{"formula": "AuRhMg₄", "sg": "P4/mmm", "case": "at the lattice parameters of Mg₄RhCu", "xc": "WC", "D(E) averaged from about 0.2 eV below to about 0.2 eV above EF [states/eV per atom]": 0.264}
{"formula": "CrMn₂Tl₃Se₆", "sg": "C2/m", "xc": "r²SCAN", "cell volume per atom [Å³/atom]": 23.8}
{"formula": "Al₈Ir₂Ge", "sg": "C2/m", "xc": "r²SCAN", "ε1 at 633 nm": 16, "imaginary permittivity ε″ at 633 nm": 28}
{"formula": "Heusler AlZrPd₂", "sg": "Fm3̄m", "xc": "OFR2", "cell length a [angstrom]": 6.396, "measured": "a = 6.394 Å (polycrystal, powder X-ray diffraction)"}
{"formula": "PdRhCo₃", "sg": "Cmcm", "xc": "r²SCAN", "g(EF) [per eV per atom]": 0.75}
{"formula": "TiO₂(100) (P4₂/mnm) on top of Mg₂SiO₄(100)", "xc": "r2SCAN+rVV10", "ideal work of separation [J/m2]": 1.66, "shortest nearest-neighbor distance across the interface [angstrom]": 1.94, "dipole-induced potential shift at the interface [eV]": 2.61}
{"formula": "Li₇AsN₄", "sg": "P4₂/nmc", "xc": "r²SCAN", "As 4s electron count per atom (filled states)": 1.1, "arsenic 4s band centre (filled states only, valence band top at zero) [eV]": -12.98, "As 4p electron count per atom (filled states)": 1.5, "arsenic 4p band centre (filled states only, valence band top at zero) [eV]": -4.34, "N 2p electron count per atom (filled states)": 4.7, "nitrogen 2p band centre (filled states only, valence band top at zero) [eV]": -1.89}
{"formula": "CsTlNiBr6", "sg": "P312", "xc": "r2SCAN+U+rVV10", "main component Vzz of the EFG tensor at Cs [×10²¹ V/m²]": -6.87, "EFG asymmetry parameter η at the Cs site": 0.00, "magnitude of CQ(Cs) [MHz]": 0.570, "highest ν_NQR(Cs) [MHz]": 0.122, "main component Vzz of the EFG tensor at Tl [×10²¹ V/m²]": 2.40, "EFG asymmetry parameter η at the Tl site": 0.00}
{"formula": "copper(II) hexafluoroantimonate", "sg": "P1̄", "xc": "r2SCAN+rVV10", "remark": "without LO-TO splitting", "highest phonon wavenumber at q = 0 (without LO–TO splitting) [cm^-1]": 706}
{"formula": "AgLiCs₂F₆", "sg": "P3̄m1", "xc": "r²SCAN", "conduction-band effective mass parallel to the ab plane [m0]": 31}
{"formula": "Ta₂O₅(110)/BeO(101̄0)", "xc": "r2SCAN+rVV10 with HSE06 band edges", "valence-band offset (Ta₂O₅ minus BeO) [eV]": 0.38, "conduction-band offset (Ta₂O₅ minus BeO) [eV]": -4.53}
{"formula": "LaBaLiCl₆", "sg": "P3̄1c", "xc": "r2SCAN+rVV10", "Ba 5p electron count per atom (filled states)": 6.0, "barium 5p band centre (filled states only, valence band top at zero) [eV]": -10.22, "La 5d electron count per atom (filled states)": 1.5, "La 4f electron count per atom (filled states)": 0.2, "lanthanum 4f band centre (filled states only, valence band top at zero) [eV]": -0.51, "Cl 3p electron count per atom (filled states)": 5.6}
{"formula": "In₀.₃₇₅Al₀.₁₂₅Ga₀.₅P/AlₓGa₁₋ₓAs (x = 0.6875) heterojunction, pseudomorphic on GaAs(001)", "xc": "HSE06+SOC", "conduction-band offset (Al₀.₆₈₇₅Ga₀.₃₁₂₅As minus In₀.₃₇₅Al₀.₁₂₅Ga₀.₅P) [eV]": -0.005, "valence-band offset (In₀.₃₇₅Al₀.₁₂₅Ga₀.₅P minus Al₀.₆₈₇₅Ga₀.₃₁₂₅As) [eV]": -0.145, "computed band gap of In₀.₃₇₅Al₀.₁₂₅Ga₀.₅P [eV]": 2.104, "computed band gap of Al₀.₆₈₇₅Ga₀.₃₁₂₅As [eV]": 1.954}
{"formula": "ordered Mg₀.₁₂₅Zn₀.₈₇₅O", "sg": "Cm", "case": "(001) facet, top layer MgZnO₂, then Zn₂O₂, from the bulk band edges", "xc": "HSE", "surface ionization potential (IP) [eV]": 6.48}
{"formula": "In2GaVO6", "sg": "R3", "case": "at 600 K", "xc": "r2SCAN+U", "force from third-order IFCs as % of that from second-order IFCs at classical thermal displacements": 22, "four-phonon scattering as a percentage of all scattering of heat-carrying phonons": 8, "coherence contribution to lattice thermal conductivity in percent": 20}
{"formula": "C₁₄H₁₄O₃", "sg": "P1̄", "xc": "r2SCAN+rVV10", "band gap pressure coefficient [meV/GPa]": -48.7, "computed ∂Eg/∂(ln V) [eV]": 0.66, "computed volume deformation potential of the minimum direct band gap [eV]": 0.66, "bulk modulus −V(∂P/∂V) [GPa]": 13.5}